Computed values

Crystal & Space group & Case & Theory & Remark & Result & observed \\
\hline
L10 CoPt & P4/mmm & +1% uniaxial strain along [001] & PBEsol+DMFT & - & Sommerfeld constant 45.90 mJ/(mol K²) & - \\
Y2CoIr4P3 & P-4m2 & - & r²SCAN & - & energy above the convex hull 66 meV/atom; E_coh 6.14 eV/atom; D(EF) 0.38 per eV per atom; unenhanced Sommerfeld coefficient γ 9.0 mJ/(mol K²); density 11.45 g/cm3; ΔEf with SOC -0.963 eV/atom & - \\
Co4Ni3Cu & P2/m & under uniaxial strain of +1% in the [010] direction & PBEsol+DMFT & - & Sommerfeld constant 142.56 mJ/(mol K²) & - \\
YTa2N4 & Cmcm & - & r²SCAN, harmonic, at constant volume & - & r2SCAN harmonic phonon heat capacity at 298 K 131.6 J/(mol K) & - \\
Ca2Pd6ZnB & R-3m & - & r²SCAN & - & energy above the convex hull 91 meV/atom; E_coh 4.23 eV/atom; D(EF) 0.27 per eV per atom; unenhanced Sommerfeld coefficient γ 6.3 mJ/(mol K²); density 7.48 g/cm3 & - \\
BaCoPuS3 & Cmcm & - & r²SCAN & - & energy above the convex hull 25 meV/atom; E_coh 4.93 eV/atom; D(EF) 0.25 per eV per atom; unenhanced Sommerfeld coefficient γ 3.54 mJ/(mol K²); density 6.22 g/cm3; ΔEf with SOC -1.777 eV/atom & - \\
platinum ditelluride (PtTe2) & Pa-3 & - & r²SCAN & - & lowest zone-center optical phonon frequency (negative if imaginary) 51.64 cm^-1; Cp(300 K) 75.00 J/(mol K); entropy at 298.15 K 137.49 J/(mol K) & PtTe2 (P-3m1): heat capacity 75.51 J/(mol K) (301 K), standard entropy 122 J/(mol K) (298.15 K, relaxation and adiabatic calorimetry from 2 K) \\
CaTiSb2 & R3m & - & PBEsol+DMFT & - & Sommerfeld constant 4.648 mJ/(mol K²) & - \\
CsBr2Cl4 & I-42d & - & r²SCAN+rVV10 & - & energy above the convex hull 58 meV/atom; E_coh 2.06 eV/atom; D(EF) 0.27 per eV per atom; unenhanced Sommerfeld coefficient γ 4.48 mJ/(mol K²); density 3.23 g/cm3 & - \\
TiIr6Zn5 & Immm & - & r²SCAN & - & energy above the convex hull 39 meV/atom; E_coh 4.98 eV/atom; D(EF) 0.35 per eV per atom; unenhanced Sommerfeld coefficient γ 10.1 mJ/(mol K²); density 15.45 g/cm3; ΔEf with SOC -0.388 eV/atom & - \\
CaNiAl4 & Cmcm & - & r²SCAN & - & energy above the convex hull 25 meV/atom; E_coh 3.95 eV/atom; D(EF) 0.30 per eV per atom; unenhanced Sommerfeld coefficient γ 4.20 mJ/(mol K²); density 3.28 g/cm3 & - \\
1T-vanadium(IV) selenide (VSe2) & - & - & PBEsol+DMFT & - & Sommerfeld constant 12.258 mJ/(mol K²) & - \\
Pr4CoNi & Pmc21 & - & r²SCAN, quasi-harmonic to first order, at constant pressure, with the electrons' part, if any & - & r2SCAN isobaric heat capacity at 300 K 152.4 J/(mol K) & - \\
Mn8Si2B3 & Pmmn & - & r²SCAN & - & energy above the convex hull 65 meV/atom; E_coh 4.45 eV/atom; D(EF) 0.37 per eV per atom; unenhanced Sommerfeld coefficient γ 11.4 mJ/(mol K²); density 6.23 g/cm3 & - \\
sodium ferrite (NaFeO2) & P41212 & - & r²SCAN+U & - & vibrational entropy at 50 K 6.8 J/(mol K); vibrational entropy at 100 K 23.6 J/(mol K); vibrational entropy at 200 K 59.2 J/(mol K); vibrational entropy at 298 K 88.0 J/(mol K); vibrational entropy at 600 K 149.2 J/(mol K); vibrational entropy at 1000 K 198.4 J/(mol K) & Na2Fe2O4 (phase not stated): standard entropy 176.56 J/(mol K) (298 K) \\
SrCaPd4 & F-43m & - & r²SCAN & - & energy above the convex hull 9 meV/atom; E_coh 4.06 eV/atom; D(EF) 0.44 per eV per atom; unenhanced Sommerfeld coefficient γ 6.24 mJ/(mol K²); density 7.85 g/cm3 & - \\
V4CrMn & P4/mmm & - & PBEsol+DMFT & - & Sommerfeld constant 16.308 mJ/(mol K²) & - \\
BaSr7Cu2Co6O24 & Amm2 & - & r²SCAN+U & - & energy above the convex hull 98 meV/atom; D(EF) 0.35 per eV per atom; unenhanced Sommerfeld coefficient γ 33.2 mJ/(mol K²); density 5.89 g/cm3 & - \\
Zr2Ni2Ag & P4/mbm & - & PBEsol+DMFT & - & Sommerfeld constant 8.785 mJ/(mol K²) & - \\
LaCe2RhPd2Pb3 & Amm2 & - & r²SCAN & - & energy above the convex hull 0.0 meV/atom; E_coh 4.58 eV/atom; D(EF) 0.53 per eV per atom; unenhanced Sommerfeld coefficient γ 11.25 mJ/(mol K²); density 10.34 g/cm3 & - \\
Ta14WRu & Cmmm & - & r²SCAN & - & energy above the convex hull 16 meV/atom; E_coh 7.94 eV/atom; D(EF) 0.93 per eV per atom; unenhanced Sommerfeld coefficient γ 35.0 mJ/(mol K²); density 16.67 g/cm3; ΔEf with SOC -0.092 eV/atom & - \\
CsSmSiS4 & P212121 & - & r²SCAN+rVV10 & - & constant-volume heat capacity at 50 K 52.5 J/(mol K); constant-volume heat capacity at 100 K 96.6 J/(mol K); constant-volume heat capacity at 200 K 137.9 J/(mol K); constant-volume heat capacity at 298 K 154.7 J/(mol K); constant-volume heat capacity at 600 K 168.7 J/(mol K); constant-volume heat capacity at 1000 K 172.2 J/(mol K) & - \\
FePd2Se2 & Ibam & - & PBEsol+DMFT & - & Sommerfeld constant 9.045 mJ/(mol K²) & - \\
Fe2Ru3Ir7 & Fmmm & - & r²SCAN & - & energy above the convex hull 44 meV/atom; E_coh 6.56 eV/atom; D(EF) 0.83 per eV per atom; unenhanced Sommerfeld coefficient γ 23.5 mJ/(mol K²); density 17.72 g/cm3; ΔEf with SOC -0.060 eV/atom & - \\
CeCoCd & Cmcm & - & r²SCAN & - & energy above the convex hull 72 meV/atom; E_coh 3.43 eV/atom; D(EF) 0.60 per eV per atom; unenhanced Sommerfeld coefficient γ 4.26 mJ/(mol K²); density 8.69 g/cm3 & - \\
YZrRh2 & P4/mmm & - & r²SCAN & - & energy above the convex hull 16 meV/atom; E_coh 6.03 eV/atom; D(EF) 0.69 per eV per atom; unenhanced Sommerfeld coefficient γ 6.52 mJ/(mol K²); density 8.47 g/cm3 & - \\
indium tellurate (In2TeO6) & Pnnm & - & r²SCAN & - & constant-volume heat capacity at 50 K 25.2 J/(mol K); constant-volume heat capacity at 100 K 67.5 J/(mol K); constant-volume heat capacity at 200 K 130.5 J/(mol K); constant-volume heat capacity at 298 K 167.4 J/(mol K); constant-volume heat capacity at 600 K 206.1 J/(mol K); constant-volume heat capacity at 1000 K 217.8 J/(mol K) & - \\
CaMg5Pt2 & Immm & - & r²SCAN & - & energy above the convex hull 46 meV/atom; E_coh 3.35 eV/atom; D(EF) 0.47 per eV per atom; unenhanced Sommerfeld coefficient γ 8.96 mJ/(mol K²); density 5.30 g/cm3; ΔEf with SOC -0.586 eV/atom & - \\
RhSn2 & Cmce & uniaxial [100] strain of +2%, laterally clamped & PBEsol+DMFT & - & Sommerfeld constant 2.448 mJ/(mol K²) & - \\
NbRhPd2 & I4/mmm & - & r²SCAN & - & energy above the convex hull 66 meV/atom; E_coh 5.44 eV/atom; D(EF) 0.46 per eV per atom; unenhanced Sommerfeld coefficient γ 4.32 mJ/(mol K²); density 11.29 g/cm3 & - \\
SiN:H glass (57 at.% Si, 13 at.% N and 30 at.% H, 2.088 g/cm3) & - & - & r²SCAN+rVV10 & a learned potential made the glass & vibrational entropy (300 K) 1.72 k_B per atom; zero point energy EZP 120 meV/atom & - \\
KI4 & P1 & - & r²SCAN+rVV10 & - & energy above the convex hull 64 meV/atom; E_coh 1.98 eV/atom; D(EF) 0.15 per eV per atom; unenhanced Sommerfeld coefficient γ 1.80 mJ/(mol K²); density 4.04 g/cm3; ΔEf with SOC -0.624 eV/atom & - \\